Computed values

Crystal; Space group; Case; Functional; Remark; Result; expt.
potassium hafnium hydride (K2HfH6); P-62m, no. 189; Hf-site Al, at the chemical potentials of the host's decomposition phases; r2SCAN with HSE06 band edges; -; "ΔE_f(q = +3) with the Fermi energy at the VBM -1.13 eV; ΔE_f(q = +2) with the Fermi energy at the VBM 0.70 eV; ΔE_f(q = +1) with the Fermi energy at the VBM 0.70 eV; ΔE_f(q = 0) with the Fermi energy at the VBM 4.26 eV; ΔE_f(q = -1) with the Fermi energy at the VBM 6.87 eV"; -
V4O5F7; P21, no. 4; -; r2SCAN+U; -; magnetic moment 0.0 μB per atom; -
rubidium copper chloride (Rb2CuCl4); Cmce, no. 64; -; r2SCAN+rVV10; -; "DOS effective mass m_d* of the conduction band 5.5 m0; electron effective density of states (Nc) at room temperature 3.2e+20 cm^-3; energy separation to the next conduction band of the same spin 0.00 eV; energy of the opposite-spin conduction band minimum above the CBM 3.53 eV; valence-band hole effective mass 0.99 m0; m_dh* 1.3 m0"; -
CuBSeS; Cc, no. 9; B-site Si; r2SCAN with HSE06 band edges; -; "zero-phonon line for hole capture in charge state -1 1.76 eV; Franck–Condon relaxation energy on hole trapping by the -1 charge state 0.41 eV; ⟨ħω⟩ (h⁺ capture, initial q = -1) 25 meV; HR factor S, lower limit (h⁺ capture, charge state -1) 16.4; classical NMP hole-capture barrier (initial charge state -1) 1.13 eV; peak photon energy emitted if hole capture by the -1 charge state is radiative 1.36 eV"; -
In7P5As2; R3m, no. 160; -; r2SCAN meta-GGA; -; "lowest ω_opt(Γ) (< 0 if imaginary) 28.91 1/cm; average κ_L at room temperature 26.88 W/(m·K); lattice contribution to the thermal conductivity normal to the c axis at room temperature 29.23 W/(m·K); phonon thermal conductivity along the c-axis at room temperature 22.16 W/(m·K); direction-averaged lattice contribution to the thermal conductivity at room temperature with every element isotopically pure 26.98 W/(m·K)"; -
Nb4SnC2Bi; P-6m2; -; r2SCAN meta-GGA; -; total DOS at the Fermi energy calculated with SOC 0.49 per eV per atom; -
Sn2Sb2Te5; P-3m1, no. 164; free holes; r2SCAN+SOC; The undoped crystal's own electrons and holes change the coefficient by 10 μV/K or more up to 10¹⁸ per cm³ at 300 K, up to 10¹⁹ at 600 K and up to 10²⁰ at 900 K, and the second set's often at heavier doping and lower temperature too. Those values hang on the gap, and on giving electrons and holes the same relaxation time. r2SCAN usually makes a gap too narrow. HSE06 gives these bands a gap of 0.15 eV; "maximum power factor divided by relaxation time at room temperature 29 ×10¹⁰ W/(m K² s); maximum power factor divided by relaxation time at 600 K 54 ×10¹⁰ W/(m K² s)"; -
Ca2YPaSb4; P2/m; -; r2SCAN+rVV10; -; electron effective mass 0.48 m0; -
InCd6Sb4I3; Fm-3m, no. 225; -; r2SCAN+rVV10; -; "shear modulus 3 GPa; Young's modulus 9 GPa"; -
strontium yttrium vanadium oxide (SrY3V4O16); P-4m2, no. 115; -; r2SCAN meta-GGA; -; magnetic moment 0.0 μB per atom; -
yttrium iridium telluride (Y5IrTe4); I4/mmm, no. 139; -; r2SCAN+rVV10; -; absorptive part ε_2 of the interband dielectric function averaged from 800 to 2500 nm 12; -
ordered CaIrGe0.5Si0.5; P4mm, no. 99; -; r2SCAN meta-GGA; -; "reflectance dip wavelength 400 nm; minimum reflectance of the dip 31 %"; -
indium chromium fluoride (In3CrF6); R-3, no. 148; (11-20) face, terminated by In over In, 4 F, In and F, from the bulk band edges; r2SCAN+U; -; surface ionisation energy 4.5 eV; -
Ni2GaGe2; Pmmn; (010) surface, 8.2 Å film; HSE06 hybrid DFT; -; computed E_g 0.0 eV; -
Bi2Mg6PN; Fm-3m, no. 225; -; r2SCAN meta-GGA; -; "DOS effective mass m_d* of the conduction band 0.096 m0; electron effective density of states (Nc) at room temperature 7.5e+17 cm^-3; energy difference between the first and second conduction bands 0.02 eV; valence-band hole effective mass 0.38 m0; m_dh* 1.0 m0; N_v at room temperature 2.7e+19 cm^-3"; -
barium lead chloride (BaPbCl); R-3m, no. 166; -; DFT-LDA; -; computed E_g 0.0 eV; -
silver indium tin selenide (AgInSnSe3); Cmcm, no. 63; -; r2SCAN+rVV10; -; electron effective mass 0.37 m0; -
TbHP4O12; P21/c, no. 14; -; r2SCAN meta-GGA; -; "shear modulus 29.9 GPa; Young's modulus 70.8 GPa; Poisson's ratio 0.18; ρ_calc 3.41 g cm⁻³; bulk modulus −V(∂P/∂V) 35.6 GPa; universal anisotropy index A^U 0.51"; -
PtCoSbO6; P42nm, no. 102; -; r2SCAN+U shifted to the HSE06 gap; -; "computed absorption edge offset above E_g 0.02 eV; direct-transition absorption onset at α = 10 × 10⁴ cm⁻¹ 2.26 eV; direct optical absorption coefficient α at λ = 589 nm 0.00 per μm; ideal PCE at 0.5 μm absorber thickness (direct transitions only) 17.7 %"; -
cubic HfO2; Fm-3m; (111) surface, ending in O over Hf; r2SCAN meta-GGA; -; direction-averaged surface stress (tensile positive) 5.9 N/m; -
BaMoP2O8; P-3, no. 147; -; r2SCAN+U; -; θ_CW 4.5 K; BaMoP2O8 (C2/m): Curie-Weiss temperature = -111 K (give or take 11, from the magnetic susceptibility, on a polycrystal)
ordered AlSb0.25As0.75; P-43m, no. 215; -; diffusion Monte Carlo on cohesion (with LDA's fixed nodes); -; atomisation energy per atom calculated with diffusion QMC 3.66 eV atom⁻¹; -
GdO4N; Aem2, no. 39; -; HSE06 hybrid DFT; -; computed E_g (direct) 4.82 eV; -
niobium arsenide (Nb2As); Pnma, no. 62; -; r2SCAN meta-GGA; -; "imaginary part of the interband dielectric function at 3 eV 16; imaginary part of the interband dielectric function at 5 eV 9.9"; -
CrPt2; I4/mmm; -; DFT (PBEsol); -; magnetic moment 0.0 μB per atom; -
intermetallic SrNiZn11; C2/m, no. 12; -; r2SCAN meta-GGA; -; g(E_F) 0.39 per eV per atom; -
intermetallic La5IrSn2; Pbam, no. 55; -; r2SCAN meta-GGA; -; "average Bader charge of La 1.22 e; average Bader charge of Ir -2.27 e; average Bader charge of Sn -1.91 e"; -
HfPd6Cu; P4/mmm; -; r2SCAN meta-GGA; -; absorptive part ε_2 of the interband dielectric function averaged from 800 to 2500 nm 34; -
amorphous Al-Hf-O-N (cation ratio Al:Hf = 53:47, N/(N+O) = 0.42); -; -; r2SCAN+rVV10; a learned potential made the glass; "constant-volume specific heat (harmonic approximation, 100 K) 0.128 J/g·K; constant-volume specific heat (harmonic approximation, 150 K) 0.201 J/g·K; constant-volume specific heat (harmonic approximation, 200 K) 0.264 J/g·K; constant-volume specific heat (harmonic approximation, 250 K) 0.314 J/g·K; constant-volume specific heat (harmonic approximation, 300 K) 0.353 J/g·K; constant-volume specific heat (harmonic approximation, 400 K) 0.405 J/g·K"; -
SeS; C2, no. 5; mobile electrons; HSE06+SOC; -; "thermopower S with 1e+18 carriers/cm³ at 600 K -700 μV/K; thermopower S with 1e+19 carriers/cm³ at 600 K -502 μV/K; thermopower S with 1e+20 carriers/cm³ at 600 K -306 μV/K; thermopower S with 1e+21 carriers/cm³ at 600 K -130 μV/K"; -
ordered BaMgAgAl0.25Ga0.75; R3m, no. 160; -; DFT (PBEsol); -; "electronic DOS in a window of about ±0.4 eV centered on the Fermi energy 0.639 states/eV per atom; enthalpy of mixing ΔH_mix from the R3m end members BaMgAgGa and BaMgAgAl 0.161 meV/atom"; -
chalcopyrite ZnSiAs2; -; -; an independent-particle absorption spectrum (r2SCAN, shifted to HSE06's gap); -; "photovoltaic efficiency limit for an absorber thickness of 50 nm 8.1 %; computed optical absorption edge minus bandgap 0.33 eV"; -